cubic intermetallic TiVTc₂ (Fm3̄m, no. 225) was studied in r2SCAN, where its CIE 1976 lightness equals 80, its CIE a* equals 3, its colour coordinate b* equals -2 and its metric chroma C*ab equals 3.
Within PET-OMat-S (machine-learned potential), trigonal cobalt titanium silicide Co₃Ti₂Si (P3̄m1, no. 164) is found to have an elastic stiffness constant C44 of 82.75 GPa, a νH of 0.287, a vL (polycrystal) of 6.678 km s⁻¹, a speed of sound (shear waves, polycrystal) of 3.648 km s⁻¹ and a Debye temperature from elastic constants of 524.0 K.
monoclinic HoICl₂ (C2/m, no. 12) was studied in r²SCAN+rVV10 (remark: 4f levels left out), where its E_above_hull equals 10 meV per atom, its ρ_calc equals 4.47 g cm⁻³ and its spin-orbit-corrected formation energy per atom equals -2.311 eV per atom.
Cs vacancy in cubic perovskite CsCaF3 (Pm-3m) was studied in r²SCAN with HSE06 band edges (remark: further charges may be stable), where its PL FWHM (300 K, electron capture, initial charge 0) equals 1.01 eV.
monoclinic cerium titanium fluoride CeTiF₇ (P2₁, no. 4) was studied in r²SCAN+U, where its magnetization equals 0.083 T.
ScZrIrCu (F-43m) was studied in r2SCAN, where its ħω_p (intraband, unscreened) equals 4.10 eV, its lowest plasmon energy equals 14.13 eV, its plasmonic quality factor −ε1/ε2 at 633 nm equals 0.07, its solar absorptivity of the opaque material equals 45 %, its visible transmittance T_vis at a film thickness of 10 nm equals 38 % and its average interband contribution to Im(ε) in the 800–2500 nm range equals 35.
tetragonal K₂MnCl₄Br₂ (I4/mmm, no. 139) (+1.2% uniaxial deformation along [001]) was studied in LDA, where its max. atomic spin moment ms equals 2.781 μB, its MAE (positive for easy axis) equals -0.044 meV per atom, its MAE per unit volume (positive for easy-axis anisotropy) equals -0.269 MJ/m³ and its orbital magnetic moment of the most magnetic element equals 0.000 μB.
Within r²SCAN+U, Lu2CuFeO5 (P31m) is found to have a ρ_calc of 7.71 g cm⁻³ and an energy relative to competing phases of 19 meV per atom.
The point defect N(S) in wurtz-stannite Li₂CdSiS₄ (Wyckoff site 2a, x = 0, y = 0.69, z = 0.34) was studied in HSE06, where its (+2/+1) double donor level above the valence band equals 0.58 eV, its (+2/+1) double donor level below the conduction band equals 3.28 eV, its (+1/0) donor level above the valence band equals 0.64 eV, its donor ionization energy (+1/0) equals 3.22 eV, its acceptor ionization energy (0/-1) equals 1.22 eV and its (0/-1) acceptor level below the conduction band equals 2.65 eV.
The (211) surface of LuScAl2O6 (Pmc21) was studied in r2SCAN, where its surface energy equals 1.7 J m⁻².
rhombohedral SbGaN₂ (R3m, no. 160) was studied in PBEsol, where its ρ_calc equals 6.429 g cm⁻³, its nearest-neighbor distance averaged over all atoms equals 2.039 angstrom, its a-axis length equals 3.227 angstrom, its c lattice constant equals 37.72 angstrom and its ⟨d⟩ from the Sb site to its 4 NNs equals 2.289 angstrom.
Within r²SCAN+U+rVV10, monoclinic cobalt oxide CoO₂ (C2/m, no. 12) is found to have a me*[010] of 2.3 m₀, an electron effective mass in a direction tilted 4 degrees from the a axis of 3.7 m₀ and an electron effective mass at 4° from c* of 24 m₀.
Within r²SCAN+rVV10, triclinic LuPS₄ (P1̄, no. 2) is found to have an average partial charge on lutetium by Bader partitioning of 2.00 e, an average partial charge on phosphorus by Bader partitioning of 1.59 e and an average partial charge on sulfur by Bader partitioning of -0.90 e.
Within spin-polarised G0W0@HSE06 (with r²SCAN+U's spin-orbit coupling added), monoclinic MnBO₃ (C2/c, no. 15) is found to have a conduction-band-edge exchange splitting ΔEex (G₀W₀/HSE06 + SOC) of 1.92 eV, a HSE06+G0W0 band gap with spin-orbit coupling of 2.87 eV and an energy of the lowest unoccupied d state above the CBM (G0W0 on HSE06, with SOC) of 0.00 eV.
Within r2SCAN, Y4As3 (R-3m) is found to have an E_form of -1.5 eV per atom.
Within r²SCAN with spin–orbit coupling, hole transport in monoclinic strontium calcium aluminum arsenide Sr₂CaAl₂As₄ (C2/m, no. 12) (remark: The undoped crystal's own electrons and holes change the coefficient by 10 μV/K or more up to 10¹⁸ per cm³ at 600 K and up to 10¹⁹ at 900 K, and the second set's often at heavier doping and lower temperature too. Those values, of which some even have their sign reversed, hang on the gap, and on giving electrons and holes the same relaxation time. r2SCAN usually makes a gap too narrow. HSE06 gives these bands a gap of 0.78 eV) is found to have a thermopower S with 1e+18 carriers/cm³ at 600 K of 477 uV/K, a thermopower S with 1e+19 carriers/cm³ at 600 K of 410 uV/K, a thermopower S with 1e+20 carriers/cm³ at 600 K of 222 uV/K and a thermopower S with 1e+21 carriers/cm³ at 600 K of 71 uV/K.
Within PBEsol, WMo2 (P-1) (+3% biaxial strain in the (010) plane) is found to have a N(E) within ~0.2 eV of EF of 0.596 states/eV per atom, a strain energy of 39.56 meV per atom and an average of the two in-plane principal stresses (tension taken as positive) of 13.08 GPa.
Within r2SCAN, YMnCo3B (P6/mmm) is found to have a plasma frequency of 2.04 eV, an RMS Fermi velocity of 1.85 ×10⁵ m/s, a product of resistivity and mean free path of 24.9 ×10⁻¹⁶ Ω m², a lowest plasma frequency ωp of 2.00 eV, a largest intraband plasma frequency of 2.12 eV and a figure of merit ρλ along the optimal transport axis of 23.6 ×10⁻¹⁶ Ω m².
Within r²SCAN+rVV10, Zr–Al–O–N glass (27.1 at.% Zr, 13.3 at.% Al, 30.4 at.% O and 29.2 at.% N) (remark: a learned potential made the glass; this method failed its lab check; its conductivities tend to be low) is found to have a kAF (T = 100 K) of 0.456 W/(m K), a kAF (T = 150 K) of 0.654 W/(m K), a kAF (T = 200 K) of 0.800 W/(m K), a kAF (T = 250 K) of 0.907 W/(m K), a kAF (T = 400 K) of 1.08 W/(m K) and a kAF (T = 500 K) of 1.14 W/(m K).
Electrons in CaGa2As2 (P63/mmc) was studied in HSE06 with spin–orbit coupling, where its maximum power factor per unit relaxation time (PF/τ) at 300 K equals 21 ×10¹⁰ W/(m K² s), its maximum power factor per unit relaxation time (PF/τ) at 600 K equals 58 ×10¹⁰ W/(m K² s) and its maximum power factor per unit relaxation time (PF/τ) at 900 K equals 100 ×10¹⁰ W/(m K² s).
Within r2SCAN, orthorhombic barium aluminum oxide BaAl₂O₄ (P2₁2₁2₁, no. 19) (remark: signs depend on the cell's orientation) is found to have a frequency-doubling coefficient d14 of -0.06 pm/V.
Within PBE, Fe3Si (Fm-3m) is found to have an isotropic modulus of rigidity of 97.9 GPa, an effective isotropic Young modulus Y of 256 GPa, an isotropic Poisson ratio ν of 0.307, an elastic stiffness constant C11 of 292 GPa, an elastic stiffness constant C12 of 184 GPa and an elastic stiffness constant C13 of 184 GPa. In experiments on Fe3Si (Fm-3m), the shear modulus is 88 GPa (experimental value quoted from Rausch and Kayser), the Young's modulus is 200 GPa (polycrystal, 293 K, flexural resonance), the C11 is 234.09 GPa (DO3) and the C12 is 156 GPa (single crystal, 293 K, ultrasonic).
tetragonal intermetallic CuNi₄Zn₅ (P4/mmm, no. 123) was studied in HISS, where its N(E) within ~0.2 eV of EF equals 0.226 states/eV per atom.
A (110)-oriented surface of orthorhombic hafnium oxide HfO₂ (Pca2₁, no. 29) (slab thickness = 10.9 Å) was studied in HSE06, where its nearest-neighbor distance averaged over all atoms equals 2.040 angstrom, its height difference between the highest and lowest nuclei in the film equals 9.389 angstrom and its minimum distance between any two atoms equals 1.940 angstrom.
Within r²SCAN+rVV10 with HSE06 band edges, the point defect Cu(Li) in tetragonal sodium lithium copper bromide NaLi₂CuBr₄ (I4̄2m, no. 121) is found to have a (+1/0) donor level above the valence band of 0.86 eV and a donor ionization energy (+1/0) of 3.17 eV.
Within r2SCAN, orthorhombic intermetallic La₂Mg₄RhIr (Amm2, no. 38) is found to have a rhodium electric field gradient (Vzz) of 12.0 ×10²¹ V/m² and an EFG asymmetry (Rh) of 0.51.
Within r2SCAN, triclinic BaNpO₄(OH)·H₂O (P1̄, no. 2) is found to have a mean Ba Bader volume of 24.3 Å^3, a mean Np Bader volume of 13.8 Å^3, a mean O Bader volume of 16.4 Å^3 and a mean H Bader volume of 2.1 Å^3.
monoclinic Na₃Gd(BO₃)₂ (P2₁/c, no. 14) was studied in r2SCAN (remark: without LO-TO splitting), where its ω_max(Γ) equals 1351 cm^-1.
Mn3CoGe (P213) was studied in r2SCAN, where its B0 equals 118 GPa.
Within r²SCAN+rVV10, an In(110)/CuAu₃(110) stack, coincidence cell 4 is found to have an ideal work of separation of 2.38 J m⁻², a shortest distance across the interface of 2.72 angstrom and a ΔΦ (In relative to CuAu₃) of -0.747 eV.
hexagonal neptunium chloride NpCl₃ (P6₃/m, no. 176) was studied in HSE06, where its theoretical bandgap equals 3.4 eV.
C3H8AgN5S3 (C2/c) was studied in r²SCAN+rVV10, where its minimum N–H interatomic distance equals 1.01 angstrom, its minimum C–N interatomic distance equals 1.18 angstrom, its minimum C–S interatomic distance equals 1.65 angstrom and its minimum Ag–S interatomic distance equals 2.46 angstrom.